According to HSE06, KBPO4F (Cc) has a calculated minimum direct band gap of 8.24 eV and a calculated band gap in the presence of spin-orbit coupling of 8.23 eV. According to r2SCAN+rVV10, melt-quenched amorphous Zr0.88Y0.12O1.34N0.4 (remark: a learned potential made the glass; this method failed its lab check; its conductivities tend to be low) has a thermal conductivity (Allen-Feldman, 100 K) of 0.495 W/mK, a thermal conductivity (Allen-Feldman, 150 K) of 0.698 W/mK, a thermal conductivity (Allen-Feldman, 200 K) of 0.839 W/mK, a thermal conductivity (Allen-Feldman, 250 K) of 0.937 W/mK, a thermal conductivity (Allen-Feldman, 400 K) of 1.09 W/mK and a thermal conductivity (Allen-Feldman, 500 K) of 1.13 W/mK. At the r2SCAN+rVV10 level, TiO2-terminated strontium titanate (001) with a Cu3Au(111) overlayer (remark: this method failed a lab check: a work of adhesion's change between two substrates) shows a work of separation (WoS) of 1.05 J/m^2, a work of adhesion (capped at twice the metal surface energy) of 1.05 J/m^2 and an equilibrium wetting angle θeq of 111 deg. At the r2SCAN level, half-Heusler TiCoSb (F-43m) shows an a-axis lattice thermal conductivity at 300 K (r2SCAN, phonon BTE) of 24.97 W/mK, a b-axis κl at T = 300 K obtained by solving the BTE with the r²SCAN functional of 24.97 W/mK, a c-axis κ_lat at 300 K from first-principles Boltzmann transport (r²SCAN) of 24.97 W/mK, a cutoff MFP giving half of the total lattice thermal conductivity at 300 K by the BTE with the r2SCAN meta-GGA of 88.6 nm, a directionally averaged lattice thermal conductivity κl at 300 K for a monoisotopic composition (Peierls–Boltzmann equation, r2SCAN) of 25.54 W/mK and a relative weight of four-phonon processes in the scattering of heat-conducting phonons at 300 K (r2SCAN Boltzmann transport) of 3.0 %. Experimentally, it has a thermal conductivity of 25 W/(m K) (half-Heusler, 323 K, undoped) and a thermal conductivity of 12 W/(m K) (300 K). According to r2SCAN shifted to the HSE06 gap, Ag2CrO5 (C2/c) has a n∞ of 3.72, an optical permittivity ε_opt of 13.8, a refractive index at 589 nm of 2.67, a birefringence in the long-wavelength limit of 1.695, a birefringence value (Δn) at λ = 589 nm of 0.157 and a direct absorption onset at α = 1 μm⁻¹ of 0.85 eV. At the r2SCAN level, BaTiGe2O7 (C2) shows a C44 of 76.5 GPa, a C55 of 66.6 GPa, a C66 of 43.9 GPa, a C15 of 0.5 GPa, a C25 of 19.5 GPa and a C35 of -0.5 GPa. According to r2SCAN+U, NaFe3(SO4)2(OH)6 (C2) has an average Na vibrational frequency ωav of 84 1/cm, an average Fe vibrational frequency ωav of 249 1/cm, an average H vibrational frequency ωav of 1669 1/cm, an average S vibrational frequency ωav of 680 1/cm and an average O vibrational frequency ωav of 478 1/cm. According to r2SCAN, Zr3Tl2C2 (P-3m1) has a density of 9.10 g/cm³, a signed distance to the hull of all other phases (positive above) of 50 meV atom⁻¹, a cohesive energy of 5.90 eV per atom and a D(EF) of 0.36 per eV per atom. According to r2SCAN, Ti5GeSb2 (I4/mcm) has an elastic shear modulus of 70.5 GPa, a Young's modulus (Y) of 179 GPa, a Poisson's ratio of 0.27, a density of 6.57 g/cm³, a bulk modulus of 129 GPa and a universal anisotropic index of 0.22. According to r2SCAN, Ru2MoGe (P4/mmm) has a 4p-projected electron count per Ge site in the occupied bands of 2.6 and a barycentre of the filled part of the Ge 4p band referenced to the Fermi energy of -4.98 eV. According to v2-sregTM, Ti8Fe6IrPt (I4/mmm) has a density of states within about 0.4 eV of the Fermi energy of 0.759 states/eV per atom. According to HSE06, a Cd–vacancy defect pair (Cd_Ga–Va_Ga) in zinc blende GaP (remark: Cd_Ga–v_Ga(0) can rearrange into a lower defect; the host may rearrange around Cd_Ga–v_Ga(0); Cd_Ga–v_Ga can rearrange into a lower defect) has a metastable trap level Et − Ev (0/1−) of 1.45 eV and a metastable trap depth Ec − Et (0/1−) of 0.79 eV. According to r2SCAN, MnSbS2 (R-3m) has a magnetisation μ0M of 0.55 T and a spin polarisation at the Fermi level of 69 %. At the r2SCAN+rVV10 level, K2Pu2I2Cl5 (I4/mmm) shows an atomic volume of 39.5 Å³/atom. According to PBEsol + spin-orbit coupling, InSnSb (P3m1) has a TCR at 300 K of 0.34 % per K, a specific electrical resistance at 77 K of 4.2 micro-ohm cm, a resistivity of a 8 nm nanowire along the most favorable of the three axes at 300 K of 37 micro-ohm cm, a current-weighted average electron MFP ⟨ℓ⟩ at 300 K of 8.1 nm, a Drude momentum relaxation time at 300 K of 6.4 fs and a κel at 300 K from the Wiedemann–Franz relation of 39 W/mK. At the r2SCAN level, Ba5Mg (P4/mmm) shows a minimum Ba–Mg interatomic distance of 3.77 Å and a closest Ba–Ba contact distance of 4.25 Å. At the r2SCAN level, LaCuSn3 (Cmmm) shows a lanthanum 5d density of states at the Fermi energy per eV per lanthanum atom of 0.42, a lanthanum 4f density of states at the Fermi energy per eV per lanthanum atom of 0.16, a copper 3d density of states at the Fermi energy per eV per copper atom of 0.081, a tin 5s density of states at the Fermi energy per eV per tin atom of 0.072 and a tin 5p density of states at the Fermi energy per eV per tin atom of 0.25. At the r2SCAN shifted to the HSE06 gap level, K2Mo3As4O20 (C2/c) shows a n∞ of 1.84, an optical permittivity ε_opt of 3.39, a refractive index at 589 nm of 1.88, a birefringence in the long-wavelength limit of 0.137, a birefringence value (Δn) at λ = 589 nm of 0.149 and an Abbe no. of 30. According to r2SCAN+rVV10, SrAgNpTe3 (P2_1/m) has a mean Bader charge on silver atoms of 0.03 e, a mean Bader charge on strontium atoms of 1.50 e, a mean Bader charge on neptunium atoms of 1.65 e and a mean Bader charge on tellurium atoms of -1.06 e. According to r2SCAN, Al incorporated on the Si sublattice next to vanadium incorporated on the Si sublattice in 4H-SiC has a relative energy of the most stable configuration found at 4.36 Å separation (q = 0, closest pair set to zero) of 0.25 eV. According to HSE06 + spin-orbit coupling, p-type carriers in Cs2HgSe2 (Pbam) has a highest power factor normalised by the relaxation time at 300 K of 10 ×10¹⁰ W/(m K² s), a highest power factor normalised by the relaxation time at 600 K of 19 ×10¹⁰ W/(m K² s) and a highest power factor normalised by the relaxation time at 900 K of 25 ×10¹⁰ W/(m K² s). According to r2SCAN+D3(BJ), In2BiSbS2 (Cm) has a lowest zone-center optical phonon frequency (negative if imaginary) of 43.82 1/cm. According to r2SCAN with HSE06 band edges, Ti on Al's site in CaAlSiO4F (C2/c) has a ZPL energy for hole capture by the 0 charge state of 3.73 eV, a reorganization energy for hole capture by the q = 0 defect of 1.25 eV, a mean phonon energy of the q → q + 1 hole-capture transition with q = 0 of 87 meV, a lower-bound Huang-Rhys factor for capture of a hole by the defect with charge 0 of 14.3, a classical barrier for nonradiative hole capture in charge state 0 of 1.24 eV and a peak emission energy Eem for hole capture at charge 0 (if radiative) of 2.48 eV. At the r2SCAN+rVV10 level, melt-quenched amorphous SiO2-CaO-B2O3-Al2O3 (molar ratio 49.4:30.1:11.4:9) (remark: a learned potential made the glass) shows a harmonic specific heat at 500 K of 0.973 J/(g K) and a harmonic specific heat at 600 K of 1.03 J/(g K).